Crystal & Space group & System & Method & Remark & Result & observed \\
\hline
sodium indate (NaInO2) & R-3m, No. 166 & -0.5% uniaxial strain along [0001] & mBJ & - & calculated direct band gap 4.345 eV & unstrained NaInO2 (R-3m): band gap 3.9 eV (powder) \\
ordered Zr0.5Ti0.5Br & - & nanosheet, two layers, parallel, Br over a hollow & LDA (VWN) & - & density of states N(E) averaged over approximately EF ± 0.2 eV 0.606 states/eV per atom & - \\
Ge1 Ir1 La1 O1 & P4/nmm, No. 129 & - & r2SCAN meta-GGA & - & average volume per atom 18.6 Å3/atom & - \\
Al2 Ba1 Ga2 & Cmm2, No. 35 & 2 + 2 superlattice & DFT (PBEsol) & - & ρ 4.939 g/cc; mean distance to the closest neighbouring atom 2.796 angstrom; a-axis length 6.355 angstrom; b-axis length 10.94 angstrom; c-axis length 6.395 angstrom; average distance between Al and its 4 nearest neighbours 2.673 angstrom & - \\
Mn2Se3 & R-3m & - & r2SCAN meta-GGA & - & magnetic polarization J 0.86 T; absolute DOS spin polarization at EF 100 %; lowest energy among non-FM spin configurations, referenced to FM 12 meV per magnetic atom & - \\
La2Ag4PbGa & R-3m & +3.6% shear strain between [1-100] and [0001] & AM05 & - & calculated energy band gap 0.00 eV & - \\
nickel trifluoride (NiF3) & R-3, No. 148 & - & r²SCAN+U & - & ρ 4.48 g/cc; energy above the convex hull of competing phases -100 meV per atom & - \\
germanium carbide (GeC) & R-3m, No. 166 & -1.2% uniaxial strain along [0001] & GFN1-xTB (tight binding) & - & average volume per atom 12.8 Å3/atom & - \\
HfPtS2Se2 & Pm & sheet, 1 layer & MACE-MPA-0+D3(BJ) (machine-learned potential) & - & cleavage energy Ecl 0.57 J m-2 & - \\
Al1 C1 V3 & Pm-3m, No. 221 & - & DFT (PBEsol) & the magnetic order is undecided & maximum local magnetic moment 0.32 Bohr magnetons; magnetic polarization J 0.00 T; absolute DOS spin polarization at EF 0.0 %; lowest energy among non-FM spin configurations, referenced to FM -3 meV per magnetic atom & - \\
niobium oxide dibromide (NbOBr2) & C2, No. 5 & gap: HSE06, wavelength: 589, thickness: 500 & r2SCAN meta-GGA & - & calculated Kane energy EP of the lowest direct interband transition 0.00 eV & - \\
PON & Pna21 & - & HSE06 hybrid DFT & - & total (electronic + ionic) dielectric constant 6.0 & - \\
Ce1 Ru3 Si2 & P6/mmm, No. 191 & - & DFT (PBE) & - & magnetic moment per atom 0.00 μB/atom & - \\
C2 La2 Th1 & P-3m1, No. 164 & - & r²SCAN+rVV10 & - & average volume per atom 24.5 Å3/atom & - \\
Ba(OH)F & Imm2 & - & DD-r²SCANH with spin-orbit coupling & - & calculated energy band gap 8.78 eV & - \\
Ga3 Li1 Y2 & P3m1, No. 156 & - & phonons alone in PBEsol, at 300 K & - & electron MFP at 300 K 9.1 nm & - \\
La2MgGe2 & P4/mbm & - & r2SCAN meta-GGA & - & ρ 5.68 g/cc; energy above the convex hull of competing phases -24 meV per atom; E_coh 4.32 eV/atom; electronic DOS g(EF) 0.34 per eV per atom & - \\
B2 Na1 S6 Tl1 & P1, No. 1 & - & r²SCAN+rVV10 & - & magnetic moment per atom 0.00 μB/atom & - \\
B3 Ca1 Pd6 & P-6m2, No. 187 & - & r2SCAN meta-GGA & - & ρ 7.64 g/cc; E_coh 4.87 eV/atom; electronic DOS g(EF) 0.43 per eV per atom & - \\
strontium pyroniobate (Sr2Nb2O7) & Cmc21, No. 36 & - & LDA, an upper bound & - & energy gain from the polar distortion 2.7 meV per atom; polarisation reversal barrier 2.7 meV per atom & - \\
B3 aluminum phosphide & - & at 3 GPa & r2SCAN meta-GGA & - & calculated direct band gap 4.066 eV & AlP (F-43m) at ambient pressure: smallest direct gap 3.62 eV \\
lanthanum bromide (LaBr3) & P63/m, No. 176 & on the lattice of LaCl3 & DFT (PBE) & - & arithmetic mean of the Voigt and Reuss shear moduli 21.46 GPa; E_VRH 57.27 GPa; C11 72.39 GPa; C12 38.86 GPa; C13 56.08 GPa & - \\
Zn7S6Se & Imm2 & -0.5% biaxial strain in the (001) plane & r2SCAN meta-GGA & - & calculated direct band gap 2.385 eV & - \\
zincblende aluminum arsenide & - & +1.5% biaxial strain in the (110) plane, other dimensions held & DFT (PBEsol) & without LO-TO splitting & highest-frequency Γ mode without LO–TO splitting 344 cm^-1 & unstrained AlAs (zinc blende, F-43m): highest zone-centre phonon 363 cm⁻¹ (Raman) \\